First-principles data

HSE06 run on ordered Mg0.25Cd0.75O (Pmmm, no. 47), point defect Gd_Cd, site 2t at 0.5 0.5 0.24 (remark: further charges may be stable; 4f levels left out) finished: transition level above valence band (+1/0) = 1.29 eV, transition level below conduction band (+1/0) = 0.00 eV
HSE06 run on Cd2SnSiAs4 (I-4) finished: calculated least direct gap = 0.92 eV
r²SCAN run on SrRuO3 (P63/mmc) finished: formation energy = -2.01 eV/atom
r²SCAN shifted to the HSE06 gap run on Ba5Dy8Zn4O21 (barium dysprosium zinc oxide) (I4/m, no. 87) finished: refractive index at long wavelengths = 1.98, electronic permittivity = 3.93, refractive index at 589 nm = 2.02, birefringence at long wavelengths = 0.011, birefringence at 589 nm = 0.011, Abbe number = 42
r²SCAN run on Zr-Nb-Ga compound Zr2NbGa2 (P4/mbm, no. 127) finished: largest spin moment within a sphere = 0.67 μB
HSE06 + spin-orbit coupling run on YBr3 (yttrium bromide) (R-3, no. 148), p-type transport finished: Seebeck coefficient at 600 K (doping 1e+18 per cm³) = 649 μV/K, Seebeck coefficient at 600 K (doping 1e+19 per cm³) = 451 μV/K, Seebeck coefficient at 600 K (doping 1e+20 per cm³) = 260 μV/K, Seebeck coefficient at 600 K (doping 1e+21 per cm³) = 108 μV/K
SOGGA run on V-Zr compound VZr2 (P6/mmm, no. 191) finished: lowest optical phonon at the zone centre (negative if imaginary) = 25.22 cm⁻¹
AM05 run on PdTe (palladium telluride) (Fm-3m, no. 225) finished: density of states within about 0.2 eV of the Fermi level = 0.634 states/eV per atom, mean Fermi velocity = 9.299 10⁵ m/s
r²SCAN run on ZrTaC2 (zirconium tantalum carbide) (R-3m, no. 166), 1 + 1 superlattice finished: bulk modulus = 283 GPa
r²SCAN with HSE06 band edges run on SnTe3O8 (Ia-3), Te on Sn's site (remark: further charges may be stable) finished: zero phonon line (electron capture at charge +1) = 2.55 eV, relaxation energy (electron capture at charge +1) = 0.99 eV, mean phonon energy (electron capture at charge +1) = 75 meV, lower bound on the Huang Rhys factor (electron capture at charge +1) = 13.2, classical barrier to nonradiative capture (electron capture at charge +1) = 0.61 eV, emission peak if radiative (electron capture at charge +1) = 1.56 eV
r²SCAN run on Ba-Pt-Sn compound BaPt2Sn (Pnma, no. 62) finished: width of hyperbolic range = 0.00 eV, mean interband ε2 from 800 to 2500 nm = 30
r²SCAN+rVV10 run on Pb4Bi2Po2S5 (R-3m, no. 166) finished: formation energy = -0.51 eV/atom
MACE-MPA-0 (machine-learned potential) run on ZrCoCuZn (F-43m) finished: lowest optical phonon at the zone centre (negative if imaginary) = 111.3 cm⁻¹
PET-OMAD-S (machine-learned potential) run on CaBeSbH (P3m1, no. 156) finished: lowest optical phonon at the zone centre (negative if imaginary) = 154.7 cm⁻¹
r²SCAN+rVV10 shifted to the HSE06 gap run on IrPSeS3 (C2/m, no. 12) finished: refractive index at long wavelengths = 2.86, electronic permittivity = 8.19, refractive index at 589 nm = 3.16, birefringence at long wavelengths = 0.627, birefringence at 589 nm = 0.860, onset of direct absorption at 1 per μm = 2.61 eV
r²SCAN run on Sr6YAl(BO3)6 (R-3, no. 148), at 600 K finished: frequency below which heat is carried in 100 nm grains (50%) = 58 cm-1, frequency below which heat is carried in 100 nm grains (90%) = 165 cm-1
PBE0 run on Sc3CrO6 (R-3) (remark: in its own antiferromagnetic order) finished: net magnetic moment = 0.00 μB/atom
r²SCAN run on RaSrHfSnO6 (F-43m) finished: calculated least direct gap = 4.64 eV, calculated band gap with spin-orbit coupling = 4.64 eV
r²SCAN+rVV10 shifted to the HSE06 gap run on RbKHgCl4 (rubidium potassium mercury chloride) (P21/m, no. 11) finished: onset of direct absorption at 1 per μm = 4.15 eV, calculated onset above band gap = 0.03 eV, onset of direct absorption at 10 per μm = 4.64 eV, direct absorption at 589 nm = 0.00 per μm, efficiency of an ideal solar cell 0.5 μm thick by direct absorption = 0.0 %
PBEsol run on ordered LaCN2I0.5Br0.5 (Pm, no. 6) finished: static dielectric constant = 15.1
r²SCAN run on La-Ni-Ag compound La6Ni3Ag (P21/m, no. 11) finished: net magnetic moment = 0.05 μB/atom
r²SCAN with HSE06 band edges run on Au3SbS3 (R3c, no. 161), point defect v_S (remark: further charges may be stable) finished: transition level above valence band (+2/0) = 0.37 eV, transition level below conduction band (+2/0) = 1.63 eV, transition level above valence band (0/-2) = 1.51 eV, transition level below conduction band (0/-2) = 0.50 eV
r²SCAN+rVV10 run on ordered LaSe1.75S0.25 (P1, no. 1) finished: elastic constant (C11) = 110 GPa, elastic constant (C12) = 49.8 GPa, elastic constant (C13) = 44.8 GPa, elastic constant (C22) = 118 GPa, elastic constant (C23) = 37.2 GPa, elastic constant (C33) = 136 GPa
HSE06 run on SiO2 (C2), -0.8% biaxial strain in the (010) plane finished: lowest optical phonon at the zone centre (negative if imaginary) = 34.85 cm⁻¹
r²SCAN run on BaSrAu4 (Immm) finished: lowest optical phonon at the zone centre (negative if imaginary) = 17.23 cm⁻¹
r²SCAN run on ZnWO4 (C2/m) finished: volume = 13.5 Å³/atom; vs experiment: ZnWO4 (P2/c): volume = 11.03 Å³/atom (diffraction)
rev-vdW-DF2 run on ordered InFeS0.5Te1.5 (P3m1, no. 156) finished: formation energy = 0.00 eV/atom
r²SCAN run on Zr2Cu (C2/m) finished: shear modulus = 31 GPa, Young's modulus = 86 GPa
PET-OMat-S (machine-learned potential) run on Sc-Co-In compound Sc2CoIn (P4/mmm, no. 123), -1.5% biaxial strain in the (100) plane, other dimensions held (remark: without LO-TO splitting) finished: highest zone-center phonon frequency = 270 cm-1
r²SCAN run on Cu3SbF12 (Im-3m, no. 229) finished: log moment slope with log volume = 0.06, hydrostatic bulk modulus = 91.7 GPa
PBEsol run on KAl2NbO6 (potassium aluminum niobium oxide) (C2/c, no. 15) finished: volume = 14.4 Å³/atom
r²SCAN run on InHfSbO6 (P-31c, no. 163) finished: rms displacement along one axis at 298 K (In) = 0.064 Å, rms displacement along one axis at 298 K (Hf) = 0.067 Å, rms displacement along one axis at 298 K (Sb) = 0.057 Å, rms displacement along one axis at 298 K (O) = 0.074 Å